## wurtzite-derived Zn3WN4
DFT-HSE06 results
calculated E_gap: 3.9 eV
observed: band gap 4.0 eV (powder, diffuse reflectance)

## Ge1 Pt1 Zr1 (F-43m, No. 216), temperature: 300
DFT-r2SCAN results
four-phonon scattering rate of heat-carrying phonons normalized to their total rate at 300 K (Boltzmann equation, r2SCAN functional): 3 %
thermal-conductivity-weighted median phonon mean free path at 300 K from r2SCAN BTE calculations: 63.3 nm
κL(isotopically pure)/κL(natural) − 1 (r2SCAN, 300 K): 4.8 %

## Be4 Ti5 Zn1 (P4/mmm, No. 123)
DFT-r2SCAN results
ΔEf: -0.2 eV atom⁻¹

## As1 Ge1 Se1 (P-3m1, No. 164)
r2SCAN+rVV10 results
volumetric mass density: 5.50 g/cm³
signed distance to the hull of all other phases (positive above): 49 meV/atom
cohesive energy: 3.43 eV atom⁻¹
density of states at the Fermi level: 0.03 per eV per atom
observed: As1 Ge1 Se1 (orthorhombic): density 5.03 g/cm³ (calculated from X-ray cell)

## B3 Mn5 (I4/mcm, No. 140)
DFT-PBE results
volumetric mass density: 7.14 g/cm³
signed distance to the hull of all other phases (positive above): 40 meV/atom
cohesive energy: 5.16 eV atom⁻¹
density of states at the Fermi level: 0.68 per eV per atom

## gamma-vanadium dihydride, -0.5% (001) biaxial strain
DFT-PBEsol results
phonon-limited basal-plane resistivity at 300 K: 12.08 uOhm cm
ρph(300 K) along c: 11.46 uOhm cm
λep: 0.307
electronic mean free path at T = 300 K: 6.066 nm

## RuCo6 (C2/m)
PET-OMat-S (machine-learned potential) results
frequency of the lowest Γ-point optical mode (negative values denote imaginary frequencies): 135.7 cm^-1

## ordered Ge0.5Si0.5C (P-6m2, No. 187), -3% [1-100] uniaxial strain
PBE+D3(BJ) results
calculated minimum vertical band gap: 1.487 eV

## MgZn2BeTe4 (I-4)
r2SCAN+rVV10 results
atomic volume: 28 Å³/atom

## ordered CdSe0.25S0.75 (Cm, No. 8)
DFT-PBE results
atomic volume: 27 Å³/atom

## N2 Sc1 Y1 (P2/m, No. 10)
DFT-PBEsol results
frequency of the lowest Γ-point optical mode (negative values denote imaginary frequencies): 122.5 cm^-1

## ordered CsHg0.5Cd0.5Cl3 (Fm-3m, No. 225)
r2SCAN+rVV10 results
maximum eigenvalue of the hole effective-mass tensor: 0.67 m_e
splitting between the top two valence bands at the VBM: 0.00 eV
minimum interband spacing to the next-higher band over near-edge electron states: 4.89 eV
smallest energy separation to the next band among states near the valence band maximum: 0.00 eV
largest effective mass of either carrier type along any direction: 0.67 m_e
max(m*_DOS,e, m*_DOS,h): 4.20 m_e